First-principles data

| formula | space group | system | theory | remark | result | measured |
|---|---|---|---|---|---|---|
| tetragonal TiNb4Be2Si | I4/mcm, no. 140 | - | r2SCAN meta-GGA | - | D_calc 6.47 g/cm3; energy above the convex hull of competing phases 29 meV atom⁻¹; crystal binding energy relative to isolated atoms 5.67 eV per atom; DOS at EF 1.01 per eV per atom | - |
| LaB6 | Pm-3m | - | DFT (PBE) | - | near-Fermi-level density of states (DOS, window half-width ≈ 0.2 eV) 0.133 states/eV per atom | - |
| tetragonal NH4Na2I3 | I-42m, no. 121 | - | r²SCAN, of the electrons alone, at long wavelengths | - | optical anisotropy Δn 0.018; refraction index 1.748 | - |
| hexagonal MoVN2 | P-6m2, no. 187 | - | r2SCAN meta-GGA | - | heat of formation -0.77 eV per atom | - |
| tetragonal ScTeCl | P4_2/mmc, no. 131 | - | r2SCAN meta-GGA | - | high-frequency dielectric constant 6.36 | - |
| orthorhombic NiPd8Al | Cmmm, no. 65 | - | DFT (PBE) | - | D_calc 10.59 g/cm3; energy above the convex hull of competing phases 10 meV atom⁻¹; crystal binding energy relative to isolated atoms 4.05 eV per atom; DOS at EF 1.22 per eV per atom | - |
| tetragonal NaZnN | P4/nmm, no. 129 | - | r2SCAN meta-GGA | - | D_calc 4.52 g/cm3; energy above the convex hull of competing phases 62 meV atom⁻¹ | - |
| RbPd2Se3 | R-3m | - | HSE06 hybrid DFT | - | calculated E_gap 1.24 eV | - |
| ZrTa4H5 | Cccm | - | r2SCAN meta-GGA | - | heat of formation -0.26 eV per atom | - |
| ZnO | - | +3.6% biaxial strain in the (0001) plane | PET-MAD-S 1.6 (machine-learned potential) | - | E_strain 20.04 meV atom⁻¹; mean biaxial stress (tension positive) 7.228 GPa | - |
| orthorhombic Li2Pt2H3 | Pmmm, no. 47 | - | DFT (PBEsol) | - | net spin moment 0.00 μ_B/atom | - |
| cubic Ba2ScAsO6 | Fm-3m, no. 225 | - | r2SCAN meta-GGA | - | D_calc 6.35 g/cm3; crystal binding energy relative to isolated atoms 5.63 eV per atom | - |
| orthorhombic NbCoSi | Pnma, no. 62 | - | DFT (PBEsol) | - | net spin moment 0.00 μ_B/atom | - |
| orthorhombic Sr2LaTa3O11 | Immm, no. 71 | - | HSE06 hybrid DFT | - | calculated E_gap 4.58 eV | - |
| monoclinic LiInP2O7 | P2_1, no. 4 | - | HSE06 hybrid DFT | - | calculated E_gap 6.21 eV | - |
| AlBNP | P3m1 | +1% uniaxial strain along [11-20], other dimensions held | rSCAN | doubtful | electron effective mass 0.43 m0 | - |
| tetragonal Cs4Rb3Ni2F11 | I4mm, no. 107 | - | r²SCAN+U | - | energy above the convex hull of competing phases 5 meV atom⁻¹ | - |
| tetragonal Zr2Ni | I4/mcm, no. 140 | - | r2SCAN meta-GGA | - | average volume per atom 18.3 Å³/atom | volume 18.47 Å³/atom (diffraction) |
| orthorhombic Li4Bi2Te | Fmmm, no. 69 | - | optB86b-vdW | - | heat of formation -0.56 eV per atom | - |
| monoclinic Fe5B2 | C2/c, no. 15 | - | r2SCAN meta-GGA | - | net spin moment 1.66 μ_B/atom | - |
| NaGaH4 | P3121 | - | r2SCAN meta-GGA | - | average volume per atom 12.8 Å³/atom | NaGaH4 (Cmcm): volume 13.32 Å³/atom (diffraction) |
| Hf3VN4 | P4/mmm | - | r2SCAN meta-GGA | doubtful | maximum local spin moment 2.054 Bohr magnetons | - |
| rhombohedral FeCl3 | R-3, no. 148 | - | PBE+U | - | D_calc 2.37 g/cm3 | FeCl3 (molysite, R-3): density 2.9 g/cm³ (measured specific gravity) |
| trigonal Sn2O | P-3m1, no. 164 | - | r2SCAN meta-GGA | - | near-Fermi-level density of states (DOS, window half-width ≈ 0.2 eV) 0.373 states/eV per atom; average electron speed at the Fermi level 10.17 10⁵ m/s; directionally averaged bare plasma frequency 7.815 eV; intraband plasma energy for polarisation parallel to the basal plane 8.930 eV; ħω_p,c 4.874 eV; orientation-averaged ρλ product 9.562 10⁻¹⁶ Ω m² | - |
| tetragonal Ba2O(O2) | P4mm, no. 99 | - | HSE06 hybrid DFT | - | calculated E_gap 3.47 eV | - |
| tetragonal CeScSi | I4/mmm, no. 139 | - | DFT (PBE) | - | net spin moment 0.56 μ_B/atom | - |
| rhombohedral AcAgO2 | R-3m, no. 166 | (01-12) surface plane | r2SCAN meta-GGA | - | surface IP 4.39 eV | - |
| rhombohedral RbSbF6 | R-3, no. 148 | - | HSE06 hybrid DFT | - | calculated E_gap 7.77 eV | - |
| monoclinic Tl2ScS2Cl | P2_1/m, no. 11 | - | r2SCAN meta-GGA | - | heat of formation -1.44 eV per atom | - |
| tetragonal AlPSe4 | I-4, no. 82 | - | vdW-DF-C09 | without LO-TO splitting | top zone-centre optical mode 409 cm^-1 | - |
| Li2HgSnTe4 | I-4 | temperature: 300, carriers: electrons, doping: 19 | AMSET in r²SCAN with spin-orbit coupling | - | n-type Seebeck coefficient S (10¹⁹ cm⁻³, 300 K, AMSET) -285 μV/K | - |
| La3Sn2Ge3 | Cmcm | - | r²SCAN+rVV10 | - | current spin polarization (I_maj − I_min)/(I_maj + I_min) 10 %; rms Fermi velocity 5.10 10⁵ m/s; smallest principal value of the plasma frequency tensor 0.97 eV; ρ0λ 26.7 10⁻¹⁶ Ω m²; resistivity × electron MFP, best axis 14.5 10⁻¹⁶ Ω m²; worst-axis ρλ product 170.7 10⁻¹⁶ Ω m² | - |